DFT results

LaCa7N3 in P3m1 | r2SCAN+rVV10 | elastic shear modulus 11.9 GPa | Young's modulus E 32.2 GPa | Poisson's ratio σ 0.35 | crystal density 2.62 g/cm3 | bulk modulus under hydrostatic loading 36.3 GPa | universal anisotropy index A^U 12
Mo5C2 in C2/c | r2SCAN meta-GGA | elastic shear modulus 126 GPa | Young's modulus E 332 GPa
Sr2RhPd3Ge4 in P-4m2 | r2SCAN meta-GGA | elastic shear modulus 28.4 GPa | Young's modulus E 77.3 GPa | Poisson's ratio σ 0.36 | crystal density 7.57 g/cm3 | bulk modulus under hydrostatic loading 93.3 GPa | universal anisotropy index A^U 2.2
RuBi2O6 in C2/m | r2SCAN meta-GGA | elastic shear modulus 52.8 GPa | Young's modulus E 137 GPa | Poisson's ratio σ 0.30 | crystal density 8.58 g/cm3 | bulk modulus under hydrostatic loading 107 GPa | universal anisotropy index A^U 0.90
ordered GeSe0.875S0.125 in P-1 | r2SCAN+rVV10 | elastic shear modulus 20.4 GPa | Young's modulus E 49.7 GPa | Poisson's ratio σ 0.22 | crystal density 5.18 g/cm3 | bulk modulus under hydrostatic loading 25.7 GPa | universal anisotropy index A^U 1.6
olivine-type Ca2GeS4 | r2SCAN+rVV10 | elastic shear modulus 19.6 GPa | Young's modulus E 51.5 GPa | Poisson's ratio σ 0.31 | crystal density 2.66 g/cm3 | bulk modulus under hydrostatic loading 45.4 GPa | universal anisotropy index A^U 0.41 [experiment: density 2.58 g/cm³ (orthorhombic)]
Sr2CoO2Cl2 in I4/mmm | r2SCAN+U | elastic shear modulus 39.1 GPa | Young's modulus E 97.8 GPa | Poisson's ratio σ 0.25 | crystal density 4.47 g/cm3 | bulk modulus under hydrostatic loading 58.2 GPa | universal anisotropy index A^U 1.0
Cu2LaBa2TlO7 in Pmm2 | r2SCAN meta-GGA | elastic shear modulus 53.6 GPa | Young's modulus E 138 GPa | Poisson's ratio σ 0.29 | crystal density 7.32 g/cm3 | bulk modulus under hydrostatic loading 108 GPa | universal anisotropy index A^U 0.16
ZrSc2 in C2/m | r2SCAN meta-GGA | elastic shear modulus 41.5 GPa | Young's modulus E 103 GPa | Poisson's ratio σ 0.25 | crystal density 4.13 g/cm3 | bulk modulus under hydrostatic loading 67.8 GPa | universal anisotropy index A^U 0.02
ordered BaTe0.5Se2.5 in Cm | r2SCAN+rVV10 | elastic shear modulus 20.5 GPa | Young's modulus E 51.0 GPa | Poisson's ratio σ 0.25 | crystal density 5.37 g/cm3 | bulk modulus under hydrostatic loading 32.5 GPa | universal anisotropy index A^U 0.93
ZrMnCu2S4 in I-42m | r2SCAN meta-GGA | elastic shear modulus 16.8 GPa | Young's modulus E 46.8 GPa | Poisson's ratio σ 0.39 | crystal density 4.10 g/cm3 | bulk modulus under hydrostatic loading 73.6 GPa | universal anisotropy index A^U 0.66
B2 AlRu | r2SCAN meta-GGA | elastic shear modulus 117 GPa | Young's modulus E 299 GPa [experiment: shear modulus 106 GPa (polycrystal, experimental column of Table 8), Young's modulus 271 GPa (polycrystal, experimental column of Table 8)]
AlB2-type MnB2 | r2SCAN meta-GGA | elastic shear modulus 166 GPa | Young's modulus E 388 GPa
CsSiB3O7 in Pna21 | r2SCAN meta-GGA | elastic shear modulus 20.2 GPa | Young's modulus E 49.9 GPa | Poisson's ratio σ 0.23 | crystal density 3.13 g/cm3 | bulk modulus under hydrostatic loading 25.1 GPa | universal anisotropy index A^U 3.0
GaNi2Er2 in Immm | r2SCAN meta-GGA | elastic shear modulus 40.7 GPa | Young's modulus E 108 GPa | Poisson's ratio σ 0.33 | crystal density 9.81 g/cm3 | bulk modulus under hydrostatic loading 104 GPa | universal anisotropy index A^U 0.68
C12H28O4P2PtS4 in P-1 | r2SCAN+rVV10 | elastic shear modulus 4.2 GPa | Young's modulus E 11.1 GPa | Poisson's ratio σ 0.31 | crystal density 1.96 g/cm3 | bulk modulus under hydrostatic loading 9.1 GPa | universal anisotropy index A^U 3.0